| Formula | Symmetry | System | Theory | Remark | Result | lab value |
|---|---|---|---|---|---|---|
| Cs2Np2PbSe6 | C2/m, no. 12 | - | r2SCAN+rVV10 | - | VB1–VB2 splitting in the spin channel of the VBM 0.01 eV | - |
| SeZn | - | +3% [001] uniaxial strain | DFT-PBEsol | - | volume per atom 22.5 Å^3/atom | unstrained SeZn (F-43m): volume 22.55 Å³/atom (diffraction) |
| Mg2HfRh3 | P4/mmm | - | DFT-r2SCAN | - | Mg–Rh nearest-neighbor distance 2.68 Å; Hf–Rh nearest-neighbor distance 2.73 Å | - |
| Ca2CrHfO6 | P21/c, no. 14 | - | r2SCAN+U | - | bulk modulus B 183 GPa | - |
| HfN2Y | R-3m, no. 166 | - | DFT-PBEsol | without LO-TO splitting | highest-frequency Γ mode without LO–TO splitting 562 cm⁻¹ | - |
| GaPt2SbTi2 | I-42d, no. 122 | - | DFT-r2SCAN | - | r.m.s. amplitude of thermal vibration of Ti along the c-axis at T = 298 K 0.066 Å; root-mean-square displacement of titanium perpendicular to the c axis at 298 K 0.067 Å; r.m.s. amplitude of thermal vibration of Pt along the c-axis at T = 298 K 0.066 Å; root-mean-square displacement of platinum perpendicular to the c axis at 298 K 0.065 Å; r.m.s. amplitude of thermal vibration of Ga along the c-axis at T = 298 K 0.072 Å; root-mean-square displacement of gallium perpendicular to the c axis at 298 K 0.075 Å | - |
| HfLaMnO5 | P21, no. 4 | - | r2SCAN+U | - | heat of formation -3.29 eV/atom | - |
| LiBa3RuO6 | R-3c | - | DFT-r2SCAN | - | electron density-of-states effective mass 16 m_0; NC (300 K) 1.6e+21 cm^-3; splitting between the lowest CB and the next like-spin CB 0.00 eV; mh 16 m_0; hole DOS mass mdh 18 m_0; NV (300 K) 1.9e+21 cm^-3 | - |
| Al4Fe7Ge6 | Im-3m, no. 229 | - | DFT-r2SCAN | - | Re(ε) at 633 nm 11; imaginary permittivity ε″ at 633 nm 26 | - |
| film of Co2FeAl(110) [Fm-3m] on SrTiO3(110) [Pm-3m] | - | - | r2SCAN+rVV10 | this method failed a lab check: work of separation | work of separation per unit area 1.17 J/m2 | - |
| Na2AgAsO4 | I-4 | - | MACE-MPA-0 (machine-learned potential) | - | heat of formation -1.44 eV/atom | - |
| AsMgO6Sb | P-31c, no. 163 | 600 K | DFT-r2SCAN | - | κL 5.5 W/m·K; monoisotopic lattice thermal conductivity 5.5 W/m·K; κL at 100 nm grain size 4.3 W/m·K; thermal diffusivity of the lattice 1.6 mm²/s; isochoric heat capacity per unit volume 3.47 MJ/(m³ K); heat-capacity-weighted mean anharmonic linewidth relative to frequency (%) 2.6 | - |
| IrMg2Pd | P4/mmm, no. 123 | 193Ir Mössbauer spectroscopy | DFT-r2SCAN | - | Ir isomer shift relative to Ir metal -0.35 mm/s | - |
| NaSbSe2 | R-3m, no. 166 | - | Hartree-Fock | - | volume per atom 27.8 Å^3/atom | - |
| CuIrS4Sn | Imma, no. 74 | 300 K | DFT-r2SCAN | - | 3rd-order/2nd-order force ratio in percent for thermal displacements with classical statistics 15; percent 4-phonon contribution to τ⁻¹ of heat-carrying phonons 13; percentage contribution of tunneling to thermal conductivity 3 | - |
| C5Si4Ti | Cm, no. 8 | - | DFT-PBEsol | - | average nearest-neighbor distance at the 4-coordinate Ti site 2.232 Å | - |
| AgC2N3 | Pnma, no. 62 | [001] axis strained by -3%, remaining dimensions unchanged | DFT-r2SCAN | - | lowest optical-branch frequency at the BZ center (negative for an imaginary mode) -42.19 cm⁻¹; direction-averaged optical dielectric constant 3.505; long-wavelength refractive index n∞ averaged over polarisation directions 1.872 | - |
| As2CaMg2 | P-3m1, no. 164 | electron carriers | r2SCAN + spin-orbit coupling | - | thermoelectric power at 600 K and a carrier density of 1e+18 cm⁻³ -640 μV K⁻¹; thermoelectric power at 600 K and a carrier density of 1e+19 cm⁻³ -442 μV K⁻¹; thermoelectric power at 600 K and a carrier density of 1e+20 cm⁻³ -247 μV K⁻¹; thermoelectric power at 600 K and a carrier density of 1e+21 cm⁻³ -80 μV K⁻¹ | - |
| LiO3V | Cm, no. 8 | - | DFT-PBEsol | - | heat of formation -2.35 eV/atom | - |
| film of FePt(001) [P4/mmm] on SrRuO3(010) [Pnma] | - | - | r2SCAN+rVV10 | - | work of separation per unit area 4.63 J/m2; minimum interfacial distance 1.88 Å; Φ(FePt) − Φ(SrRuO3) -0.31 eV | - |
| La3Ru2Cu4 | C2/m | - | DFT-r2SCAN | - | mean Bader basin volume V_Bader of La 22.0 Å³; mean Bader basin volume V_Bader of Ru 24.3 Å³; mean Bader basin volume V_Bader of Cu 18.1 Å³ | - |
| TlAgPbF6 | P42nm | - | DFT-HSE06 | - | calculated lowest direct bandgap 3.49 eV; calculated band gap with SOC 3.33 eV; calculated smallest direct gap including spin–orbit coupling (SOC) 3.33 eV | - |
| NaTlNpCl5 | C2/c | - | r2SCAN+U | - | energy above hull (E_hull) 81 meV atom⁻¹; ρ_calc 4.03 g/cm3 | - |
| AuHfZn | P-62m, no. 189 | - | DFT-r2SCAN | - | volume per atom 17.8 Å^3/atom | - |
| LaCuTa2O7Cl | P4/mmm | - | DFT-r2SCAN | - | modulus of the Cu atomic spin moment with SO coupling 0.60 μB | - |
| Ba2Ga2Sr | Immm, no. 71 | - | DFT-r2SCAN | elastically unstable | C44 -0.8 GPa; C55 21.3 GPa; C66 6.5 GPa | - |
| CoRu2Zr3 | P4/mmm, no. 123 | - | DFT-r2SCAN | - | volume-normalised absorption cross-section of a small spherical particle in water over 400–700 nm 10 μm²/μm³; volume-normalised absorption cross-section of a small spherical particle in water over 700–1350 nm 4.9 μm²/μm³ | - |
| amorphous SiO1.22N0.52/Si | - | - | r2SCAN with hybrid band edges | a learned potential made the glass; this method failed its lab check | barrier height for electrons going from Si to SiO1.22N0.52 2.329 eV; barrier height for holes going from Si to SiO1.22N0.52 3.129 eV | - |
| Cd2Mg3Te6Zn | P-4m2, no. 115 | +1% [001] uniaxial strain | DFT-r2SCAN | - | volume per atom 33.4 Å^3/atom | - |
| Cd2CoNa3O6 | C2/m, no. 12 | - | r2SCAN+U shifted to the HSE06 gap | - | calculated energy difference ΔE (absorption onset minus band gap) 0.06 eV; photon energy at which the direct absorption coefficient reaches 10 μm⁻¹ 0.62 eV; α_dir(589 nm) 10 per μm; ideal PCE at 0.5 μm absorber thickness (direct transitions only) 16.3 % | - |
| FH4Li5 | C2/m, no. 12 | - | DFT-HSE06 | - | lowest optical-branch frequency at the BZ center (negative for an imaginary mode) 232.1 cm⁻¹ | - |
| tetragonal CsN3 | I4/mcm, no. 140 | - | r2SCAN + spin-orbit coupling | - | spin splitting ΔEVB 0.00 meV; coefficient α of the SOC-induced valence-band spin splitting 0.00 eV Å; SOC-induced conduction-band spin splitting 0.00 meV; conduction-band spin-splitting coefficient α 0.00 eV Å | - |